First-principles data

[GGA-PBEsol] LuAuGe in P63mc (remark: doubtful): resistivity from phonons at 300 K (in the basal plane) = 56.65 μΩ cm, resistivity from phonons at 300 K (along c) = 127.8 μΩ cm, electron-phonon coupling constant λ = 0.156, electrons' mean free path at 300 K = 18.27 nm [measured: resistivity = 90 μΩ cm (polycrystal, 300 K)]
[r²SCAN] niobium carbide in P-6m2, lattice parameters set to WC values: resistivity from phonons at 300 K (in the basal plane) = 46.67 μΩ cm, resistivity from phonons at 300 K (along c) = 42.59 μΩ cm, electron-phonon coupling constant λ = 1.589, electrons' mean free path at 300 K = 1.808 nm [measured: unstrained NbC (Fm-3m): resistivity = 19 μΩ cm, resistivity = 35 μΩ cm (298 K), electron–phonon coupling constant = 0.61]
[GGA-PBEsol] hcp yttrium in P63/mmc (remark: doubtful): resistivity from phonons at 300 K (in the basal plane) = 71.15 μΩ cm [measured: resistivity = 72 μΩ cm (hexagonal, in the basal plane)]
[GGA-PBEsol] Sc2Al in P63/mmc (remark: doubtful): resistivity from phonons at 300 K (in the basal plane) = 126.4 μΩ cm, resistivity from phonons at 300 K (along c) = 45.34 μΩ cm, electron-phonon coupling constant λ = 0.597, electrons' mean free path at 300 K = 1.847 nm
[r²SCAN] NbW2 in I4/mmm: resistivity from phonons at 300 K (in the basal plane) = 3.483 μΩ cm, resistivity from phonons at 300 K (along c) = 4.246 μΩ cm, electron-phonon coupling constant λ = 0.163, electrons' mean free path at 300 K = 27.96 nm
[GGA-PBEsol] hexagonal ReB2 in P63/mmc: resistivity from phonons at 300 K (in the basal plane) = 12.09 μΩ cm, resistivity from phonons at 300 K (along c) = 2.832 μΩ cm, electron-phonon coupling constant λ = 0.219, electrons' mean free path at 300 K = 18.16 nm
[r²SCAN] HfNbC2 in P4/mmm, lattice parameters set to TaNbC2 values: resistivity from phonons at 300 K (in the basal plane) = 19.08 μΩ cm, resistivity from phonons at 300 K (along c) = 12.90 μΩ cm, electron-phonon coupling constant λ = 0.612, electrons' mean free path at 300 K = 6.584 nm
[r²SCAN] titanium aluminide in I41/amd: resistivity from phonons at 300 K (in the basal plane) = 28.89 μΩ cm, resistivity from phonons at 300 K (along c) = 21.80 μΩ cm, electron-phonon coupling constant λ = 0.189, electrons' mean free path at 300 K = 9.160 nm [measured: TiAl (P4/mmm): resistivity = 31 μΩ cm (295 K); TiAl (phase not stated): resistivity = 48.5 μΩ cm (fused sample)]
[GGA-PBEsol] ScCu2 in I4/mmm: resistivity from phonons at 300 K (in the basal plane) = 11.25 μΩ cm, resistivity from phonons at 300 K (along c) = 13.79 μΩ cm, electron-phonon coupling constant λ = 0.210, electrons' mean free path at 300 K = 12.07 nm
[GGA-PBEsol] LaRu2P2 in I4/mmm, lattice parameters set to LaRu2Si2 values: resistivity from phonons at 300 K (in the basal plane) = 65.19 μΩ cm, resistivity from phonons at 300 K (along c) = 22.27 μΩ cm, electron-phonon coupling constant λ = 0.623, electrons' mean free path at 300 K = 5.236 nm [measured: unstrained LaRu2P2 (I4/mmm): resistivity = 110 μΩ cm (in the basal plane, 300 K, as recorded in the Material Properties Open Database)]
[GGA-PBEsol] D022 NbPd3: resistivity from phonons at 300 K (in the basal plane) = 10.93 μΩ cm, resistivity from phonons at 300 K (along c) = 18.36 μΩ cm, electron-phonon coupling constant λ = 0.233, electrons' mean free path at 300 K = 12.12 nm
[r²SCAN] cobalt(II) telluride in P63/mmc: resistivity from phonons at 300 K (in the basal plane) = 20.80 μΩ cm, resistivity from phonons at 300 K (along c) = 20.46 μΩ cm, electron-phonon coupling constant λ = 0.368, electrons' mean free path at 300 K = 6.298 nm
[r²SCAN] hexagonal tantalum diboride: resistivity from phonons at 300 K (in the basal plane) = 11.69 μΩ cm, resistivity from phonons at 300 K (along c) = 11.72 μΩ cm, electron-phonon coupling constant λ = 1.115, electrons' mean free path at 300 K = 5.580 nm [measured: resistivity = 33 μΩ cm (298 K), resistivity = 14 μΩ cm]
[GGA-PBEsol] diniobium carbide in P-3m1: resistivity from phonons at 300 K (in the basal plane) = 35.35 μΩ cm, resistivity from phonons at 300 K (along c) = 33.54 μΩ cm, electron-phonon coupling constant λ = 0.397, electrons' mean free path at 300 K = 7.177 nm [measured: Nb2C (hcp, P63/mmc): resistivity = 65 μΩ cm (298 K)]
[r²SCAN] ZrWAlC in P63mc: resistivity from phonons at 300 K (in the basal plane) = 30.70 μΩ cm, resistivity from phonons at 300 K (along c) = 136.6 μΩ cm, electron-phonon coupling constant λ = 0.564, electrons' mean free path at 300 K = 4.907 nm
[r²SCAN] Ti2Ga in P63/mmc, -4.5% (0001) biaxial strain: resistivity from phonons at 300 K (in the basal plane) = 62.08 μΩ cm, resistivity from phonons at 300 K (along c) = 38.88 μΩ cm, electron-phonon coupling constant λ = 0.479, electrons' mean free path at 300 K = 2.818 nm
[GGA-PBEsol] Ti2AlC MAX phase in P63/mmc: resistivity from phonons at 300 K (in the basal plane) = 8.429 μΩ cm, resistivity from phonons at 300 K (along c) = 33.55 μΩ cm, electron-phonon coupling constant λ = 0.153, electrons' mean free path at 300 K = 15.84 nm [measured: resistivity = 23 μΩ cm (300 K), resistivity = 36 μΩ cm (295 K)]
[r²SCAN] W2Mo in P-3m1: resistivity from phonons at 300 K (in the basal plane) = 5.247 μΩ cm, resistivity from phonons at 300 K (along c) = 5.177 μΩ cm, electron-phonon coupling constant λ = 0.303, electrons' mean free path at 300 K = 16.48 nm
[r²SCAN] NbMoN in P3m1: resistivity from phonons at 300 K (in the basal plane) = 44.62 μΩ cm, resistivity from phonons at 300 K (along c) = 31.73 μΩ cm, electron-phonon coupling constant λ = 1.573, electrons' mean free path at 300 K = 1.792 nm
[GGA-PBEsol] TaVN in P3m1, lattice parameters set to TaNbN values: resistivity from phonons at 300 K (in the basal plane) = 22.36 μΩ cm, resistivity from phonons at 300 K (along c) = 20.63 μΩ cm, electron-phonon coupling constant λ = 0.389, electrons' mean free path at 300 K = 5.596 nm